Computed values

- RuAl (100)/Ti$_3$InN (100): r2SCAN+rVV10 ideal work of separation 7.22 J/m2, shortest interatomic distance across the interface 2.05 Å, CPD 0.951 eV
- tetragonal La$_2$ZrIrP$_2$O$_2$ in P$\bar{4}$m2: DFT-r2SCAN N(E$_F$) including spin-orbit coupling 0.18 per eV per atom, cohesive energy per atom with spin-orbit coupling (SOC) 6.32 eV/atom
- AgZn2AlSe4 in I-42m: DFT-r2SCAN ρ 5.10 g/cm^3, energy relative to the most stable decomposition products 10 meV/atom, cohesive energy 3.22 eV/atom
- rhombohedral FeMo$_3$O$_6$ in R3, start: HSE06: G0W0 from HSE06 bandgap from single-shot GW on top of HSE06 1.77 eV, spin-conserving E$_g$^dir (G0W0/HSE06) 1.79 eV, spin splitting of the conduction band edge (HSE06+G0W0) 0.00 eV, VBM exchange splitting ΔE$_{ex}$ (G₀W₀/HSE06) 0.00 eV
- chalcopyrite cadmium germanium diphosphide: DFT-PBEsol Voigt–Reuss–Hill shear modulus 37.31 GPa, E$_{Hill}$ 95.98 GPa, c$_{11}$ 111.0 GPa, c$_{12}$ 57.13 GPa, c$_{13}$ 59.26 GPa, c$_{33}$ 101.2 GPa
- monoclinic CaPb$_4$Se$_2$S$_3$ in C2/m: DFT-PBEsol (remark: doubtful) ε(0) 73.0
- TiCrAl in Amm2: DFT-r2SCAN distance between nearest chromium atoms 2.35 Å, minimum chromium–aluminum bond distance d$_{min}$ 2.48 Å, minimum titanium–aluminum bond distance d$_{min}$ 2.88 Å, minimum titanium–chromium bond distance d$_{min}$ 2.90 Å
- cubic Y$_2$RhCu in Fm$\bar{3}$m: DFT-r2SCAN CIE 1976 lightness 70, a* 2, b* coordinate in CIELAB colour space 0.00, C* value in CIELAB color space 2
- tetragonal AuAl in P4/nmm: SG4 electronic density of states near the Fermi level (within about 0.4 eV) 0.277 states/eV per atom
- Al–O glass (40 at.% Al and 60 at.% O), aluminum-site antimony, mean value for the sites sampled: DFT-HSE06 (remark: this method failed its lab check; a learned potential made the glass) transition level ε(2+/+) measured from the VBM 2.52 eV, transition level ε(2+/+) measured down from the CBM 2.95 eV, transition level ε(+/0) measured from the VBM 1.74 eV, transition level ε(+/0) measured down from the CBM 3.72 eV, transition level ε(0/-) measured from the VBM 4.95 eV, transition level ε(0/-) measured down from the CBM 0.51 eV
- cubic CrMnNiGa in F$\bar{4}$3m: DFT-r2SCAN Drude plasma frequency 3.71 eV, Fermi velocity v$_F$ (rms) 3.24 ×10⁵ m/s, figure of merit ρ$_{0λ}$ 13.1 ×10⁻¹⁶ Ω m², transport spin polarisation 31 %
- orthorhombic Sr$_3$TaAs$_3$O in Pnma, T/K = 300: r2SCAN+rVV10 cubic anharmonic force as a percentage of the harmonic force at classical thermal displacements 17, % of heat-carrying phonon scattering from 4ph processes 6, percentage of lattice thermal conductivity from wave-like tunnelling 4
- cubic K$_2$HfTeO$_6$ in Fm$\bar{3}$m: DFT-r2SCAN rigidity modulus 121 GPa, Young's modulus of elasticity 296 GPa, Poisson ratio (ν) 0.22, ρ 6.21 g/cm^3, bulk modulus (K) 175 GPa, universal elastic anisotropy index 0.25
- orthorhombic V$_3$Rh$_2$Ir$_3$ in Immm: DFT-r2SCAN elastic constant C$_{44}$ 196 GPa, elastic constant C$_{55}$ 159 GPa, elastic constant C$_{66}$ 182 GPa
- orthorhombic CaMnOSe in Cmc2$_1$: r2SCAN shifted to the HSE06 gap long-wavelength refractive index 2.22, ε$_∞$ 4.94, 589 nm refractive index 2.34, long-wavelength birefringence 0.101, birefringence Δn at 589 nm 0.142, V-number 13
- tetragonal LaAg$_2$GaAl in P4/nmm: DFT-r2SCAN ρλ along the worst axis 20.2 ×10⁻¹⁶ Ω m²
- monoclinic MnC6N6H8O2 in #12, V_{O}⁰, vs. pure elements, 46 atoms/cell: DFT-r2SCAN (remark: doubtful: it includes the strain energy of another functional's geometry) ΔE$_f$ 1.89 eV
- monoclinic Rb$_5$F$_6$ in C2/m: DFT-r2SCAN number of 4p electrons per rubidium atom in filled states 6.0, occupied Rb 4p band center relative to the Fermi level -7.19 eV, number of 2p electrons per fluorine atom in filled states 5.7, occupied F 2p band center relative to the Fermi level -0.54 eV
- monoclinic ordered AgAlS$_{1.5}$Te$_{0.5}$ in C2: PET-OMat-S (machine-learned potential) ΔE$_f$ -0.65 eV/atom
- SrCaRu2Ge2 in P4mm, neutral Ca vacancy, 24-atom cell: LAK electronic density of states near the Fermi level (within about 0.4 eV) 0.461 states/eV per atom
- hexagonal SmPdSb in P6$_3$/mmc: DFT-r2SCAN CIE 1976 lightness 75, a* 0.00, b* coordinate in CIELAB colour space 11, C* value in CIELAB color space 11
- P-3m1 Nd2O2S(0001) on I-42d CuGaSe2(101): r2SCAN+rVV10 ideal work of separation 0.488 J/m2, shortest interatomic distance across the interface 1.93 Å
- tetragonal BaAu$_2$S$_2$ in I4$_1$/amd: HSEsol calculated smallest direct gap 2.36 eV, ρ 7.56 g/cm^3, energy relative to the most stable decomposition products -55 meV/atom [observed: band gap 2.49 eV]
- Y5SbS4 in Immm: DFT-r2SCAN occupied S 3p band center relative to the Fermi level -5.45 eV